First-principles data

[r2SCAN+U] LiSrFeF6 (lithium strontium iron fluoride) in P21/c, at a temperature of 300 K: frequency below which phonons contribute 50% of κL = 45 cm-1, frequency below which phonons contribute 90% of κL = 114 cm-1
[DFT-r2SCAN] Li4RhH5 in I4/mmm: unscreened plasma energy of the conduction electrons = 4.28 eV, minimum Drude plasma frequency over polarization directions = 3.95 eV, lowest plasmon excitation energy = 2.59 eV, energy width of the transparent range above the plasmon = 0.00 eV, plasmonic quality factor −ε1/ε2 at 633 nm = 0.68, solar absorptance αs (opaque) = 52 %
[r2SCAN+U+rVV10] MnF3·3H2O in P21/c: T_MFA = 14 K, paramagnetic Curie temperature θp = 14 K, magnon bandwidth W = 3.6 meV, spin-wave stiffness = 1.6 meV Å², exchange stiffness = 0.02 pJ/m
[DFT-r2SCAN] YCu2O4 (yttrium copper oxide) in I41/a: electric field gradient Vzz at Y = 1.49 ×10²¹ V/m², EFG asymmetry parameter η at the Y site = 0.10, electric field gradient Vzz at Cu = -9.40 ×10²¹ V/m², EFG asymmetry parameter η at the Cu site = 0.19, unsigned quadrupole coupling constant (QCC) of Cu = 50.0 MHz, highest zero-field quadrupole resonance frequency of the Cu nuclei = 25.2 MHz
[DFT (LDA)] Au2CNPb4Rh2 in I4/mmm: calculated band-gap energy = 0.0 eV
[DFT-HSE06] a-O66.67Sn33.33, Si at the Sn position (Si(Sn)) (remark: this method failed its lab check; a learned potential made the glass; only 2 of 6 sites gave a value): σ of ε(0/-2) − E_VBM over sites = 0.20 eV
[DFT-r2SCAN] intermetallic Y4Mg3Zn in P4/mmm: single-crystal elastic constant C11 = 70.9 GPa, single-crystal elastic constant C12 = 33.9 GPa, single-crystal elastic constant C13 = 39.3 GPa, single-crystal elastic constant C33 = 61.3 GPa, single-crystal elastic constant C44 = 48.0 GPa, single-crystal elastic constant C66 = 41.7 GPa
[r2SCAN shifted to the HSE06 gap] BaO8P2Zn2 in R-3: long-wavelength refractive index = 1.72, electronic dielectric constant = 2.95, n at 589 nm = 1.73, double refraction at long wavelengths = 0.001, 589 nm birefringence = 0.002, νd = 71
[DFT-r2SCAN] alpha-Co in P63/mmc, As substitutional (As(Co)), 1 out of 36: energy of substitution = 0.1 eV
[DFT-r2SCAN] Ga2ZrO5 (gallium zirconium oxide) in C2/m: net spin moment = 0.0 μB per atom
[DFT-HSE06] KTaO3 in R-3: calculated minimum direct band gap = 6.339 eV [lab value: KTaO3 (Pm-3m): smallest direct gap 4.35 eV (single crystal, spectroscopic ellipsometry)]
[GW (G₀W₀@r2SCAN)] Ba4Ca5Se3Te6 in C2: calculated band-gap energy = 3.0 eV
[DFT-r2SCAN] intermetallic CrFeRh2 in Pmmm: σ_abs/V for a small spherical nanoparticle in water at λ = 400–700 nm = 8.6 μm²/μm³, σ_abs/V for a small spherical nanoparticle in water at λ = 700–1350 nm = 2.6 μm²/μm³
[DFT-r2SCAN] intermetallic V8CrMn in C2/m: average volume per atom = 13 Å³/atom
[r2SCAN+U] Ba2CuO6Te in I4/mmm: ρ = 6.85 g/cc, energy above the convex hull of competing phases = 7 meV/atom
[r2SCAN with spin–orbit coupling] Sr5Ge3 in I4/mcm (remark: The undoped crystal's own electrons and holes change the coefficient by 10 μV/K or more up to 10²¹ per cm³ at 300 K, up to 10²¹ at 600 K and up to 10²¹ at 900 K, and the second set's often at heavier doping and lower temperature too. Those values, of which some even have their sign reversed, hang on the overlap, and on giving electrons and holes the same relaxation time. r2SCAN can close a real gap. HSE06 gives these bands no gap): undoped Seebeck coefficient at 300 K in the density-of-states scattering model = -1 μV K⁻¹, undoped Seebeck coefficient at 600 K in the density-of-states scattering model = -34 μV K⁻¹, undoped Seebeck coefficient at 900 K in the density-of-states scattering model = -54 μV K⁻¹
[DFT-r2SCAN] intermetallic V4GaAl4 in I4/mmm: average Bader volume per V atom = 14.0 Å^3, average Bader volume per Ga atom = 20.7 Å^3, average Bader volume per Al atom = 13.9 Å^3
[DFT-PBEsol] Ba2CrO3F in P4/nmm, (100) surface, 9.8 Å film: conduction band minimum below the vacuum level = 1.5 eV
[r2SCAN+rVV10] Ca3SbTe in Cmce: single-crystal elastic constant C11 = 49.9 GPa, single-crystal elastic constant C12 = 20.8 GPa, single-crystal elastic constant C13 = 28.0 GPa, single-crystal elastic constant C22 = 85.7 GPa, single-crystal elastic constant C23 = 18.8 GPa, single-crystal elastic constant C33 = 79.2 GPa
[DFT-r2SCAN] Al2B4C4Ta3Ti5(0001) in P63/mmc: surface energy per unit area = 2.5 J/m^2
[PET-OMAD-S+D3(BJ) (machine-learned potential)] YScInN3 (yttrium scandium indium nitride) in P4/nmm (remark: without LO-TO splitting): highest Γ-point phonon frequency = 638 cm-1
[r2SCAN+rVV10] Na3ScF6 (sodium scandium fluoride) in R-3: heat of formation = -3.5 eV per atom
[r2SCAN+rVV10] SrCuAlTe3 (strontium copper aluminum telluride) in P21/m: modulus of rigidity = 25.4 GPa, modulus of elasticity = 64.0 GPa, ν = 0.26, ρ = 5.67 g/cc, bulk modulus B = 43.1 GPa, universal anisotropy factor AU = 0.49
[DFT-PBEsol] Na2AgTlCl6 in R3, Cd substituting for Tl, 1 in 4 (remark: doubtful): net spin magnetisation per cell = 0.235 μ_B, maximum spin magnetic moment on a single atom = 0.031 μ_B
[DFT-HSE06] Li2FeTiO4 (lithium iron titanium oxide) in Cc: largest sphere-integrated Fe moment magnitude = 3.43 μ_B
[DFT-HSE06] Na2Ce2US6 (sodium cerium uranium sulfide) in C2/m: calculated band-gap energy = 2.7 eV
[DFT-r2SCAN] intermetallic Sr3Pd4Sn4 in C2/m: plasma frequency = 3.77 eV, rms Fermi velocity ⟨v_F²⟩^(1/2) = 5.61 ×10⁵ m/s, λ × ρ0 = 20.4 ×10⁻¹⁶ Ω m², lowest plasma frequency ωp = 2.39 eV, maximum plasma frequency = 4.58 eV, ρ × λ (best axis) = 14.3 ×10⁻¹⁶ Ω m²
[AM05] Ag2In2Se3Te3Zr2 in Pm (remark: doubtful: it includes the strain energy of another functional's geometry): heat of formation = -0.6 eV per atom
[DFT (LDA)] B20 AlPd: mean E_vac for a set of vacancies = 1.79 eV
[PET-MAD-S 1.6 (machine-learned potential)] TaWMoSi6 in Fmm2: G_VRH = 159.8 GPa, polycrystalline Young's modulus (Hill) = 369.6 GPa, νH = 0.156, polycrystalline longitudinal sound velocity = 6.784 km s⁻¹, transverse sound velocity vt of the polycrystalline aggregate = 4.330 km s⁻¹, Debye characteristic temperature from elastic data = 593.3 K
[r2SCAN+rVV10] In2La6NO in Fm-3m: plasma frequency = 3.12 eV, rms Fermi velocity ⟨v_F²⟩^(1/2) = 4.76 ×10⁵ m/s, λ × ρ0 = 25.1 ×10⁻¹⁶ Ω m²
[DFT-r2SCAN] intermetallic TaRuRhIr in Pmmm: heat of formation = -0.6 eV per atom